Computed values

* trigonal Pd4Ag3Bi2 [P-3m1]: DFT-r2SCAN CIELAB lightness 77, colour parameter a* 0.00, CIE b* 4, CIE 1976 a,b chroma 4
* Zr5CoPt2 [Pbam]: DFT-r2SCAN imaginary dielectric function ε2 (interband only) at 3 eV 15, imaginary dielectric function ε2 (interband only) at 5 eV 9.5
* monoclinic Ag2CdSiTeS3 [Cm]: DFT-r2SCAN NLO coefficient d_powder 21.1 pm/V, largest nonlinear optical coefficient d with fundamental and second harmonic polarised in the same direction 48.0 pm/V, nonlinear optical Miller delta δM 0.115 pm/V
* zircon-type hafnium orthosilicate, F(O)-Vac(O): DFT-HSE06 pair binding energy (p-type limit, EF = Ev, isolated defects minus complex) 0.27 eV, pair binding energy (EF = Ev + Eg/2, isolated defects minus complex) 0.48 eV, pair binding energy (neutral defects, isolated defects minus complex) 1.03 eV
* baryte (barium sulfate): B3LYP G (polycrystalline average) 11.0 GPa, polycrystalline Young's modulus E 30.7 GPa, effective isotropic Poisson ratio 0.399, stiffness matrix element C11 83.3 GPa, stiffness matrix element C12 41.2 GPa, stiffness matrix element C13 34.4 GPa [experimental value: shear modulus = 22.8 GPa (barite), Young's modulus = 57.8 GPa (barite, polycrystal, natural massive barite), Poisson's ratio = 0.318 (295 K, Voigt-Reuss-Hill average of measured elastic constants)]
* tetragonal Ti2FeB2 [P4/mbm]: DFT-r2SCAN main component Vzz of the EFG tensor at B 0.14 ×10²¹ V/m², B quadrupolar asymmetry parameter ηQ 0.39, abs(CQ) for B 0.137 MHz, highest-frequency B NQR line 0.070 MHz
* triclinic C20H18O8 [P-1]: r2SCAN+rVV10 calculated smallest valence-to-conduction band separation at the same k-point 0.87 eV
* monoclinic Mg13Co [C2/m]: DFT-r2SCAN atomic volume 21.2 Å3/atom
* monoclinic neodymium disulfide [P21/c]: DFT-r2SCAN modulus of rigidity 43.2 GPa, Young's modulus 110 GPa, Poisson ratio 0.27, crystallographic density Dx 5.20 g/cm^3, bulk modulus 79.5 GPa, universal elastic anisotropy index 0.21 [experimental value: NdS2 (tetragonal): density = 5.34 g/cm³]
* ScS [P63/mmc]: DFT-r2SCAN unscreened intraband plasma energy 2.81 eV, smallest principal Drude plasma energy ħω_p 1.84 eV, energy of the lowest-lying plasmon 2.94 eV, spectral width of the transmission window above the plasmon 0.00 eV, localized surface plasmon resonance quality factor −ε1/ε2 at 633 nm 1.1, fraction of incident sunlight absorbed by an opaque specimen 37 %
* ZrRu2 contact to GaP(110): DFT-r2SCAN interfacial energy per unit area (γ_int) 0.23 J/m2
* monoclinic TaW [Cm]: DFT-r2SCAN mean net atomic charge of Ta from Bader analysis 0.53 e, mean net atomic charge of W from Bader analysis -0.53 e
* CuInHfSe4 [Imma]: r2SCAN shifted to the HSE06 gap calculated absorption threshold measured from the band-gap energy 0.03 eV, optical absorption edge at 10 μm⁻¹ (direct transitions only) 1.88 eV, absorption coefficient at 589 nm from direct transitions 13 per μm, ideal PCE at 0.5 μm absorber thickness (direct transitions only) 27.4 %
* cubic Mn4NH3 [Pm-3m]: DFT-r2SCAN maximum local magnetic moment 3.13 Bohr magnetons, Js 0.00 T, Fermi-level spin polarization magnitude 0.00 %, E(lowest non-FM order) − E(FM) -12 meV per magnetic atom
* orthorhombic MgSn2Bi2 [Cmc21], lattice fixed to that of MgSn2Sb2: vdW-DF3-opt2 calculated electronic band gap 0.00 eV
* trigonal SrCa2As2 [P-3m1], at T = 300 K: r2SCAN+rVV10 lattice thermal conductivity along the a axis within a single 100 nm grain 2.5 W/m-K, intragrain lattice thermal conductivity along b for a grain size of 100 nm 2.5 W/m-K, c-axis lattice thermal conductivity of a single 100 nm grain 2.8 W/m-K
* high-temperature monoclinic bismuth(III) phosphate, at T = 300 K: DFT-r2SCAN median mean free path Λ of thermal energy carriers 19 nm, median phonon group velocity (heat-carrying modes) 2.3 km/s, τ_median of heat-conducting phonons 7.6 ps
* tetragonal Ti2CrRu [P4/mmm]: DFT-r2SCAN real part of the dielectric function at 633 nm 12, ε″(633 nm) 30
* tetragonal TiCu2Ni2 [I4/mmm]: DFT-r2SCAN ΔEf -0.02 eV/atom
* monoclinic Cs2AcPu3O12 [C2/m]: r2SCAN+U per-atom electron population of the occupied Cs(5p) states 5.9, Cs 5p-band center vs. VBM (occupied states) -6.84 eV, per-atom electron population of the occupied Ac(6d) states 0.9, Ac 6d-band center vs. VBM (occupied states) -3.27 eV, per-atom electron population of the occupied Ac(5f) states 0.4, Ac 5f-band center vs. VBM (occupied states) -2.48 eV
* monoclinic MgPd6Ag5 [C2/m], neutral Vac(Pd) center (next to 7 Ag, 1 Mg and 4 Pd), supercell of 36 atoms: DFT-r2SCAN average DOS within approximately ±0.4 eV of the Fermi level 0.397 states/eV per atom
* orthorhombic Pt3Si [Pnma]: DFT-r2SCAN average on-site force constant of Pt 154 N/m, average on-site force constant of Si 175 N/m
* ZnWO4 [P2/c]: DFT-r2SCAN wavenumber of the most intense Raman band 901 cm-1, percent of the area under the Raman spectrum due to the strongest band 42, scattering efficiency of the most intense Raman band 990 ×10⁻⁹ per cm per sr, total Raman scattering efficiency S 2300 ×10⁻⁹ per cm per sr, average electronic dielectric constant 4.90
* orthorhombic Tm2Pt [Pnma], Pt and Tm on each other's sites, charge: 0: DFT-r2SCAN total energy change on exchanging the positions of two nearby atoms 3.19 eV
* Ni3ZnB [P63/mmc]: DFT-r2SCAN unscreened intraband plasma energy 4.48 eV, smallest principal Drude plasma energy ħω_p 3.76 eV, energy of the lowest-lying plasmon 17.22 eV, localized surface plasmon resonance quality factor −ε1/ε2 at 633 nm 0.75, fraction of incident sunlight absorbed by an opaque specimen 37 %, VLT (10 nm film) 46 %
* tetragonal Sr2Rh4GeBi3 [P-4m2]: DFT-r2SCAN total spin magnetic moment with spin-orbit coupling 0.46 μB per formula unit
* tetragonal Zr2CuSn [P4/mmm]: HSE12s frequency of the lowest Γ-point optical mode (negative values denote imaginary frequencies) 91.60 cm-1
* orthorhombic Sr2Au5Ga3 [Ibam]: DFT-r2SCAN ΔEf -0.62 eV/atom
* SrAg2GaSn [Imm2]: DFT-r2SCAN per-atom electron population of the occupied Ag(4d) states 9.8, centroid of the occupied Ag 4d PDOS (EF = 0) -5.10 eV, per-atom electron population of the occupied Ga(4s) states 1.4, centroid of the occupied Ga 4s PDOS (EF = 0) -6.43 eV, per-atom electron population of the occupied Ga(4p) states 2.7, centroid of the occupied Ga 4p PDOS (EF = 0) -2.61 eV
* monoclinic C13H9CoN5O5 [C2/c]: r2SCAN+rVV10 elastic stiffness constant C44 11.8 GPa, elastic stiffness constant C55 19.5 GPa, elastic stiffness constant C66 13.8 GPa, elastic stiffness constant C15 -38.8 GPa, elastic stiffness constant C25 -7.4 GPa, elastic stiffness constant C35 -6.4 GPa
* tetragonal Sr3CdIn2 [P4/mmm]: rev-vdW-DF2 calculated electronic band gap 0.00 eV
* orthorhombic Ni2IrCu [Pmm2]: DFT-r2SCAN unsigned on-site spin magnetic moment (Ir, w/ SOC) 0.39 Bohr magnetons, total spin magnetic moment with spin-orbit coupling 1.37 μB per formula unit